| Crystal | Symmetry | Case | Method | Remark | Result | experiment |
|---|---|---|---|---|---|---|
| orthorhombic Cd<sub>3</sub>B<sub>2</sub>O<sub>6</sub> | #58 | at 300 kelvin | r²SCAN | - | lattice thermal conductivity κ<sub>L</sub> in the a direction 3.6 W m⁻¹ K⁻¹; b-axis lattice thermal conductivity 3.7 W m⁻¹ K⁻¹; lattice thermal conductivity κ<sub>l</sub> in the c direction 3.1 W m⁻¹ K⁻¹ | - |
| tetragonal V<sub>4</sub>Cs<sub>2</sub>O<sub>9</sub> | #84 | at 600 kelvin | r2SCAN+U | - | κ<sub>ph</sub> 0.99 W m⁻¹ K⁻¹; lattice thermal conductivity κ<sub>pure</sub> of isotopically pure material 1.0 W m⁻¹ K⁻¹; polycrystalline lattice thermal conductivity (100 nm grain size) 0.94 W m⁻¹ K⁻¹; lattice heat diffusivity 0.44 mm²/s; heat capacity at constant volume (C<sub>v</sub>) 2.26 MJ/(m³ K); C<sub>v</sub>-weighted anharmonic phonon linewidth as % of frequency 7.1 | - |
| ZnAl2S4 | I-4 | at 300 K | r²SCAN | - | κ<sub>ph</sub> 14 W m⁻¹ K⁻¹; lattice thermal conductivity κ<sub>pure</sub> of isotopically pure material 15 W m⁻¹ K⁻¹; polycrystalline lattice thermal conductivity (100 nm grain size) 5.7 W m⁻¹ K⁻¹; lattice heat diffusivity 8.3 mm²/s; heat capacity at constant volume (C<sub>v</sub>) 1.69 MJ/(m³ K); C<sub>v</sub>-weighted anharmonic phonon linewidth as % of frequency 0.78 | - |
| orthorhombic Zn<sub>3</sub>MgO<sub>4</sub> | #31 | at 300 kelvin | r²SCAN | - | lattice thermal conductivity κ<sub>L</sub> in the a direction 26 W m⁻¹ K⁻¹; b-axis lattice thermal conductivity 26 W m⁻¹ K⁻¹; lattice thermal conductivity κ<sub>l</sub> in the c direction 30 W m⁻¹ K⁻¹ | - |
| Zr2NiRuBi2 | I-42d | at 300 K | r²SCAN | - | lattice thermal conductivity κ<sub>L</sub> in the a direction 10 W m⁻¹ K⁻¹; b-axis lattice thermal conductivity 10 W m⁻¹ K⁻¹; lattice thermal conductivity κ<sub>l</sub> in the c direction 9.5 W m⁻¹ K⁻¹ | - |
| CaZn2P2 | P-3m1 | at 300 K | r²SCAN | - | κ<sub>ph</sub> 6.3 W m⁻¹ K⁻¹; lattice thermal conductivity κ<sub>pure</sub> of isotopically pure material 6.5 W m⁻¹ K⁻¹; polycrystalline lattice thermal conductivity (100 nm grain size) 3.9 W m⁻¹ K⁻¹; lattice heat diffusivity 3.2 mm²/s; heat capacity at constant volume (C<sub>v</sub>) 2.00 MJ/(m³ K); C<sub>v</sub>-weighted anharmonic phonon linewidth as % of frequency 2.4 | thermal conductivity 3.3 W/(m K) (295 K, experimental lattice thermal conductivity) |
| SrBiO2F | P21/m | at 300 K | r²SCAN | - | lattice thermal conductivity κ<sub>L</sub> in the a direction 2.2 W m⁻¹ K⁻¹; b-axis lattice thermal conductivity 4.7 W m⁻¹ K⁻¹; lattice thermal conductivity κ<sub>l</sub> in the c direction 2.8 W m⁻¹ K⁻¹ | - |
| monoclinic BaSi<sub>7</sub>N<sub>10</sub> | #7 | at 600 kelvin | r²SCAN | - | lattice thermal conductivity κ<sub>L</sub> in the a direction 3.3 W m⁻¹ K⁻¹; b-axis lattice thermal conductivity 3.4 W m⁻¹ K⁻¹; lattice thermal conductivity κ<sub>l</sub> in the c direction 5.5 W m⁻¹ K⁻¹ | - |
| tetragonal TaBO<sub>4</sub> | #141 | at 300 kelvin | r²SCAN | - | lattice thermal conductivity κ<sub>L</sub> in the a direction 43 W m⁻¹ K⁻¹; b-axis lattice thermal conductivity 43 W m⁻¹ K⁻¹; lattice thermal conductivity κ<sub>l</sub> in the c direction 52 W m⁻¹ K⁻¹ | - |
| Zn5Se4S | P3m1 | at 300 K | r²SCAN | - | κ<sub>ph</sub> 13 W m⁻¹ K⁻¹; lattice thermal conductivity κ<sub>pure</sub> of isotopically pure material 14 W m⁻¹ K⁻¹; polycrystalline lattice thermal conductivity (100 nm grain size) 5.6 W m⁻¹ K⁻¹; lattice heat diffusivity 7.5 mm²/s; heat capacity at constant volume (C<sub>v</sub>) 1.76 MJ/(m³ K); C<sub>v</sub>-weighted anharmonic phonon linewidth as % of frequency 1.3 | - |
| monoclinic MnLi<sub>2</sub>SiO<sub>4</sub> | #7 | at 300 kelvin | r2SCAN+U | - | κ<sub>ph</sub> 7.7 W m⁻¹ K⁻¹; lattice thermal conductivity κ<sub>pure</sub> of isotopically pure material 7.8 W m⁻¹ K⁻¹; polycrystalline lattice thermal conductivity (100 nm grain size) 4.8 W m⁻¹ K⁻¹; lattice heat diffusivity 2.9 mm²/s; heat capacity at constant volume (C<sub>v</sub>) 2.69 MJ/(m³ K); C<sub>v</sub>-weighted anharmonic phonon linewidth as % of frequency 1.6 | - |
| monoclinic ZrCr<sub>2</sub>S<sub>4</sub> | #12 | at 600 kelvin | r²SCAN | metallic, and in good metals electrons carry most of the heat; the lattice part leaves out scattering by electrons, so may be too high | lattice thermal conductivity κ<sub>L</sub> in the a direction 2.1 W m⁻¹ K⁻¹; b-axis lattice thermal conductivity 2.5 W m⁻¹ K⁻¹; lattice thermal conductivity κ<sub>l</sub> in the c direction 1.9 W m⁻¹ K⁻¹ | - |
| GdTaO4 | P2/c | at 600 K | r²SCAN | - | lattice thermal conductivity κ<sub>L</sub> in the a direction 4.0 W m⁻¹ K⁻¹; b-axis lattice thermal conductivity 2.8 W m⁻¹ K⁻¹; lattice thermal conductivity κ<sub>l</sub> in the c direction 4.0 W m⁻¹ K⁻¹ | - |
| triclinic CoMgGe<sub>2</sub>O<sub>6</sub> | #2 | at 600 kelvin | r2SCAN+U | - | lattice thermal conductivity κ<sub>L</sub> in the a direction 6.7 W m⁻¹ K⁻¹; b-axis lattice thermal conductivity 4.6 W m⁻¹ K⁻¹; lattice thermal conductivity κ<sub>l</sub> in the c direction 4.6 W m⁻¹ K⁻¹ | - |
| tetragonal SnCrAlO<sub>6</sub> | #102 | at 300 kelvin | r2SCAN+U | - | κ<sub>ph</sub> 10 W m⁻¹ K⁻¹; lattice thermal conductivity κ<sub>pure</sub> of isotopically pure material 10 W m⁻¹ K⁻¹; polycrystalline lattice thermal conductivity (100 nm grain size) 6.4 W m⁻¹ K⁻¹; lattice heat diffusivity 3.4 mm²/s; heat capacity at constant volume (C<sub>v</sub>) 2.96 MJ/(m³ K); C<sub>v</sub>-weighted anharmonic phonon linewidth as % of frequency 1.7 | - |
| Sr2CoSi2O7 | P-421m | at 600 K | r2SCAN+U | - | κ<sub>ph</sub> 1.3 W m⁻¹ K⁻¹; lattice thermal conductivity κ<sub>pure</sub> of isotopically pure material 1.3 W m⁻¹ K⁻¹; polycrystalline lattice thermal conductivity (100 nm grain size) 1.2 W m⁻¹ K⁻¹; lattice heat diffusivity 0.50 mm²/s; heat capacity at constant volume (C<sub>v</sub>) 2.67 MJ/(m³ K); C<sub>v</sub>-weighted anharmonic phonon linewidth as % of frequency 7.9 | - |
| half-Heusler BiCoHf | - | at 600 kelvin | r²SCAN | - | κ<sub>ph</sub> 10 W m⁻¹ K⁻¹; lattice thermal conductivity κ<sub>pure</sub> of isotopically pure material 10 W m⁻¹ K⁻¹; polycrystalline lattice thermal conductivity (100 nm grain size) 7.3 W m⁻¹ K⁻¹; lattice heat diffusivity 4.7 mm²/s; heat capacity at constant volume (C<sub>v</sub>) 2.11 MJ/(m³ K); C<sub>v</sub>-weighted anharmonic phonon linewidth as % of frequency 1.3 | - |
| cubic IrMnTiGe | #216 | at 600 kelvin | r²SCAN | - | κ<sub>ph</sub> 6.0 W m⁻¹ K⁻¹; lattice thermal conductivity κ<sub>pure</sub> of isotopically pure material 6.1 W m⁻¹ K⁻¹; polycrystalline lattice thermal conductivity (100 nm grain size) 4.6 W m⁻¹ K⁻¹; lattice heat diffusivity 2.0 mm²/s; heat capacity at constant volume (C<sub>v</sub>) 3.04 MJ/(m³ K); C<sub>v</sub>-weighted anharmonic phonon linewidth as % of frequency 1.1 | - |
| orthorhombic PtCuO<sub>2</sub> | #53 | at 600 kelvin | r²SCAN | - | lattice thermal conductivity κ<sub>L</sub> in the a direction 22 W m⁻¹ K⁻¹; b-axis lattice thermal conductivity 16 W m⁻¹ K⁻¹; lattice thermal conductivity κ<sub>l</sub> in the c direction 21 W m⁻¹ K⁻¹ | - |
| monoclinic Sr<sub>3</sub>Li<sub>4</sub>Ge<sub>2</sub>N<sub>6</sub> | #12 | at 300 kelvin | r²SCAN | - | lattice thermal conductivity κ<sub>L</sub> in the a direction 2.8 W m⁻¹ K⁻¹; b-axis lattice thermal conductivity 2.1 W m⁻¹ K⁻¹; lattice thermal conductivity κ<sub>l</sub> in the c direction 2.6 W m⁻¹ K⁻¹ | - |
| monoclinic Sc<sub>2</sub>MnSe<sub>2</sub>S<sub>2</sub> | #8 | at 600 kelvin | r²SCAN | - | lattice thermal conductivity κ<sub>L</sub> in the a direction 1.0 W m⁻¹ K⁻¹; b-axis lattice thermal conductivity 1.9 W m⁻¹ K⁻¹; lattice thermal conductivity κ<sub>l</sub> in the c direction 1.2 W m⁻¹ K⁻¹ | - |
| Ti2Rh | I4/mmm | at 600 K | r²SCAN | metallic, and in good metals electrons carry most of the heat; by r2SCAN, their part is 75 W/(m K) at 300 K; the lattice part leaves out scattering by electrons, so may be too high | κ<sub>ph</sub> 14 W m⁻¹ K⁻¹; lattice thermal conductivity κ<sub>pure</sub> of isotopically pure material 15 W m⁻¹ K⁻¹; polycrystalline lattice thermal conductivity (100 nm grain size) 11 W m⁻¹ K⁻¹; lattice heat diffusivity 5.2 mm²/s; heat capacity at constant volume (C<sub>v</sub>) 2.66 MJ/(m³ K); C<sub>v</sub>-weighted anharmonic phonon linewidth as % of frequency 0.66 | - |
| SrAlRuO6 | P312 | at 300 K | r²SCAN | - | lattice thermal conductivity κ<sub>L</sub> in the a direction 3.7 W m⁻¹ K⁻¹; b-axis lattice thermal conductivity 3.7 W m⁻¹ K⁻¹; lattice thermal conductivity κ<sub>l</sub> in the c direction 2.3 W m⁻¹ K⁻¹ | - |
| trigonal IrScYO<sub>6</sub> | #163 | at 600 kelvin | r²SCAN | - | κ<sub>ph</sub> 3.5 W m⁻¹ K⁻¹; lattice thermal conductivity κ<sub>pure</sub> of isotopically pure material 3.5 W m⁻¹ K⁻¹; polycrystalline lattice thermal conductivity (100 nm grain size) 2.7 W m⁻¹ K⁻¹; lattice heat diffusivity 1.1 mm²/s; heat capacity at constant volume (C<sub>v</sub>) 3.02 MJ/(m³ K); C<sub>v</sub>-weighted anharmonic phonon linewidth as % of frequency 3.4 | - |
| monoclinic VNa<sub>2</sub>OF<sub>4</sub> | #15 | at 300 kelvin | r2SCAN+U | - | lattice thermal conductivity κ<sub>L</sub> in the a direction 1.4 W m⁻¹ K⁻¹; b-axis lattice thermal conductivity 1.0 W m⁻¹ K⁻¹; lattice thermal conductivity κ<sub>l</sub> in the c direction 1.4 W m⁻¹ K⁻¹ | - |
| triclinic Ga<sub>2</sub>MgTeSe<sub>3</sub> | #1 | at 600 kelvin | r2SCAN+rVV10 | - | κ<sub>ph</sub> 2.9 W m⁻¹ K⁻¹; lattice thermal conductivity κ<sub>pure</sub> of isotopically pure material 2.9 W m⁻¹ K⁻¹; polycrystalline lattice thermal conductivity (100 nm grain size) 1.9 W m⁻¹ K⁻¹; lattice heat diffusivity 1.9 mm²/s; heat capacity at constant volume (C<sub>v</sub>) 1.52 MJ/(m³ K); C<sub>v</sub>-weighted anharmonic phonon linewidth as % of frequency 2.1 | - |
| tetragonal CoTa<sub>2</sub> | #140 | at 600 kelvin | r²SCAN | metallic, and in good metals electrons carry most of the heat; by r2SCAN, their part is 15 W/(m K) at 300 K; the lattice part leaves out scattering by electrons, so may be too high | κ<sub>ph</sub> 9.1 W m⁻¹ K⁻¹; lattice thermal conductivity κ<sub>pure</sub> of isotopically pure material 9.1 W m⁻¹ K⁻¹; polycrystalline lattice thermal conductivity (100 nm grain size) 6.3 W m⁻¹ K⁻¹; lattice heat diffusivity 3.4 mm²/s; heat capacity at constant volume (C<sub>v</sub>) 2.67 MJ/(m³ K); C<sub>v</sub>-weighted anharmonic phonon linewidth as % of frequency 1.2 | - |
| rhombohedral In<sub>2</sub>NiBiO<sub>6</sub> | #146 | at 300 kelvin | r2SCAN+U | metallic, and in good metals electrons carry most of the heat; the lattice part leaves out scattering by electrons, so may be too high | lattice thermal conductivity κ<sub>L</sub> in the a direction 4.2 W m⁻¹ K⁻¹; b-axis lattice thermal conductivity 4.2 W m⁻¹ K⁻¹; lattice thermal conductivity κ<sub>l</sub> in the c direction 3.9 W m⁻¹ K⁻¹ | - |
| Ba2H2Se | P-3m1 | at 300 K | r2SCAN+rVV10 | - | κ<sub>ph</sub> 8.5 W m⁻¹ K⁻¹; lattice thermal conductivity κ<sub>pure</sub> of isotopically pure material 8.6 W m⁻¹ K⁻¹; polycrystalline lattice thermal conductivity (100 nm grain size) 5.1 W m⁻¹ K⁻¹; lattice heat diffusivity 7.2 mm²/s; heat capacity at constant volume (C<sub>v</sub>) 1.18 MJ/(m³ K); C<sub>v</sub>-weighted anharmonic phonon linewidth as % of frequency 2.2 | - |
| orthorhombic WFe<sub>2</sub>O<sub>6</sub> | #60 | at 600 kelvin | r2SCAN+U | - | κ<sub>ph</sub> 2.7 W m⁻¹ K⁻¹; lattice thermal conductivity κ<sub>pure</sub> of isotopically pure material 2.7 W m⁻¹ K⁻¹; polycrystalline lattice thermal conductivity (100 nm grain size) 2.4 W m⁻¹ K⁻¹; lattice heat diffusivity 0.75 mm²/s; heat capacity at constant volume (C<sub>v</sub>) 3.60 MJ/(m³ K); C<sub>v</sub>-weighted anharmonic phonon linewidth as % of frequency 6.0 | - |
| monoclinic Rh<sub>3</sub>CuCa<sub>2</sub>O<sub>8</sub> | #8 | at 600 kelvin | r²SCAN | - | lattice thermal conductivity κ<sub>L</sub> in the a direction 4.8 W m⁻¹ K⁻¹; b-axis lattice thermal conductivity 5.7 W m⁻¹ K⁻¹; lattice thermal conductivity κ<sub>l</sub> in the c direction 4.2 W m⁻¹ K⁻¹ | - |
| La3GaO6 | Cmc21 | at 600 K | r²SCAN | - | lattice thermal conductivity κ<sub>L</sub> in the a direction 1.7 W m⁻¹ K⁻¹; b-axis lattice thermal conductivity 1.5 W m⁻¹ K⁻¹; lattice thermal conductivity κ<sub>l</sub> in the c direction 2.3 W m⁻¹ K⁻¹ | - |